DFT-r2SCAN predicts that monoclinic Fe2La2Ge2C (C2/m) has a logarithmic derivative of the magnetic moment with respect to volume of 0.99 and a bulk modulus under hydrostatic loading of 77.7 GPa. DFT-r2SCAN predicts that orthorhombic AlFe4Ge (Pmc21) has a logarithmic derivative of the magnetic moment with respect to volume of 0.64 and a bulk modulus under hydrostatic loading of 155 GPa. DFT-r2SCAN predicts that hexagonal calcium iridate (P6322) has a logarithmic derivative of the magnetic moment with respect to volume of 0.45 and a bulk modulus under hydrostatic loading of 110 GPa. Experimentally, CaIrO3 (Cmcm) has a bulk modulus of 181 GPa (single crystal, single-crystal compression to 8 GPa). DFT-r2SCAN gives tetragonal Fe3S (I-4) a logarithmic derivative of the magnetic moment with respect to volume of 0.37 and a bulk modulus under hydrostatic loading of 133 GPa. When it is measured, the bulk modulus is 156 GPa (Cr3P type, 300 K, isothermal, fitted with K' = 3.8, NaCl B2 pressure scale, x-ray diffraction compression). DFT-r2SCAN gives orthorhombic ZrAlSr2S5 (Cmc21) a logarithmic derivative of the magnetic moment with respect to volume of 1.99 and a bulk modulus under hydrostatic loading of 51.8 GPa. DFT-r2SCAN predicts that tetragonal Ru2CoScC (P4/mmm) has a logarithmic derivative of the magnetic moment with respect to volume of 2.61 and a bulk modulus under hydrostatic loading of 222 GPa. DFT-r2SCAN gives monoclinic ZnRhMn (Cm) a logarithmic derivative of the magnetic moment with respect to volume of 0.55 and a bulk modulus under hydrostatic loading of 148 GPa. DFT-r2SCAN gives tetragonal RhCoHfMg (P4mm) a logarithmic derivative of the magnetic moment with respect to volume of 2.49 and a bulk modulus under hydrostatic loading of 123 GPa. DFT-r2SCAN gives orthorhombic RhMn3Ti4 (Pmmm) a logarithmic derivative of the magnetic moment with respect to volume of 7.39 and a bulk modulus under hydrostatic loading of 129 GPa. DFT-r2SCAN gives monoclinic Pt8Pd2Mn (C2/m) a logarithmic derivative of the magnetic moment with respect to volume of 0.51 and a bulk modulus under hydrostatic loading of 236 GPa. DFT-r2SCAN gives rhombohedral Pd4Ni (R-3m) a logarithmic derivative of the magnetic moment with respect to volume of 0.33 and a bulk modulus under hydrostatic loading of 182 GPa. DFT-r2SCAN gives tetragonal CoFeGe4 (I4/mcm) a logarithmic derivative of the magnetic moment with respect to volume of 1.57 and a bulk modulus under hydrostatic loading of 116 GPa. DFT-r2SCAN predicts that V5Mn4Ir (P4/mmm) has a logarithmic derivative of the magnetic moment with respect to volume of 1.87 and a bulk modulus under hydrostatic loading of 110 GPa. DFT-r2SCAN predicts that monoclinic Ir2Rh4Fe3 (C2/m) has a logarithmic derivative of the magnetic moment with respect to volume of 0.76 and a bulk modulus under hydrostatic loading of 242 GPa. DFT-r2SCAN gives tetragonal Sn2Zn2Eu (P4/nmm) a logarithmic derivative of the magnetic moment with respect to volume of 0.01 and a bulk modulus under hydrostatic loading of 55.5 GPa. DFT-r2SCAN gives cubic triiron aluminide (Fm-3m) a logarithmic derivative of the magnetic moment with respect to volume of 0.75 and a bulk modulus under hydrostatic loading of 150 GPa. In the lab, it shows a bulk modulus of 147 GPa (sound velocities).